First-principles data

Q: What does r2SCANh give for C (space group Ia-3)?
A: The calculated band-gap energy is 3.40 eV.
Experiment gives C (diamond, Fd-3m) a band gap of 5.47 eV (undoped).

Q: What does HSE06 give for the barium aluminum antimonide Ba3Al2Sb4 (space group C2/m)?
A: The calculated band-gap energy is 0.00 eV.

Task: estimate the HSE06 result for C18H42N4O4 (space group P-1).
Answer: calculated band-gap energy 7.14 eV

Q: What does HSE06 give for Fr5BrF4 (space group C2/m)?
A: The calculated band-gap energy is 5.10 eV.

Task: estimate the HSE06 result for C10H6Cl4GaNSe2 (space group P-1).
Answer: calculated band-gap energy 1.73 eV

Q: What does HSE06 give for the silver gold gallium selenide AgAuGa2Se4 (space group Fmm2)?
A: The calculated band-gap energy is 0.48 eV.

Task: estimate the HSE12s result for ScPd2Ga4 intermetallic (space group R-3m) (+2% uniaxial strain along [11-20], other dimensions held).
Answer: calculated band-gap energy 0.00 eV

Q: What does AM05 give for the (10-10) surface of Rh2Ga2Ge (space group P-3m1) (14.3 Å film)?
A: The calculated band-gap energy is 0.00 eV.

Q: What does HSE06 give for SrZrAs2O8 (space group P-3m1)?
A: The calculated band-gap energy is 5.35 eV.

Task: estimate the HSE06 result for the cesium lanthanum neptunium selenide Cs3La2NpSe6 (space group C2/m).
Answer: calculated band-gap energy 2.09 eV

Q: What does WC give for Au3Cu5 intermetallic (space group Cmmm) (at 6 GPa)?
A: The calculated band-gap energy is 0.00 eV.

Task: estimate the HSE06 result for MnPO4 (space group C2/c).
Answer: calculated band-gap energy 2.74 eV

Task: estimate the HSE06 result for Eu2O6S (space group C2/c).
Answer: calculated band-gap energy 2.90 eV

Task: estimate the HSE06 result for RbAtBr2 (space group R-3m).
Answer: calculated band-gap energy 2.73 eV

Q: What does r2SCAN give for UZr2TaC4 (space group R3m)?
A: The calculated band-gap energy is 0.00 eV.

Q: What does r2SCANh give for the thallium telluride Tl2Te3 (space group Cc) (on the r2SCAN+rVV10 structure)?
A: The calculated band-gap energy is 0.86 eV.
Measurements on Tl2Te3 (C2/c) find a band gap of 0.7 eV (single crystal, conductivity and Hall effect).

Q: What does HSE06 give for the europium chromium osmium oxide EuCrOsO6 (space group P-31c)?
A: The calculated band-gap energy is 0.45 eV.

Q: What does HSE12s give for Ge2Cd2SeTe3 (space group P3m1)?
A: The calculated band-gap energy is 0.00 eV.

Task: estimate the optB88-vdW result for ordered Sn0.5Ge0.5Se (space group C2/m) (+1% uniaxial strain along [0001]).
Answer: calculated band-gap energy 0.00 eV

Q: What does HSE06 give for the zinc sulfide ZnS (space group P3m1)?
A: The calculated band-gap energy is 3.41 eV.
Experiment gives ZnS (phase not stated) a band gap of 3.8 eV (direct).

Q: What does HSE06 give for the barium aluminum telluride BaAl4Te7 (space group Pmn2_1)?
A: The calculated band-gap energy is 2.20 eV.

Task: estimate the LDA result for the lead aluminum tantalum oxide Pb2AlTaO6 (space group Fm-3m).
Answer: calculated band-gap energy 2.64 eV

Task: estimate the HSE06 result for the sodium barium neptunium bromide NaBaNpBr6 (space group P-31c).
Answer: calculated band-gap energy 3.76 eV

Q: What does B1WC give for Mg3InAlS6 (space group R3m)?
A: The calculated band-gap energy is 1.54 eV.

Q: What does r2SCAN+rVV10 give for Cd4Al6O12Te (space group I-43m)?
A: The calculated band-gap energy is 3.10 eV.

Q: What does HSE06 give for the cobalt ruthenium sulfide Co8RuS8 (space group Fm-3m)?
A: The calculated band-gap energy is 0.27 eV.

Q: What does mTASK give for MgMoRuIr intermetallic (space group F-43m) (on the lattice of MgTaRuIr)?
A: The calculated band-gap energy is 0.00 eV.

Task: estimate the HSE06 result for the praseodymium titanium oxide Pr2TiO5 (space group Pnma) (remark: 4f levels left out).
Answer: calculated band-gap energy 5.16 eV

Task: estimate the r2SCAN result for the nickel palladium selenide Ni2Pd5Se4 (space group P2_12_12).
Answer: calculated band-gap energy 0.00 eV

Q: What does r2SCAN give for NbCuIn intermetallic (space group I4mm)?
A: The calculated band-gap energy is 0.00 eV.

Q: What does HSE06 give for KPuMo2O8 (space group P-3m1)?
A: The calculated band-gap energy is 2.57 eV.

Q: What does r2SCAN+rVV10 give for AgSb2PSe2 (space group I-4m2)?
A: The calculated band-gap energy is 0.00 eV.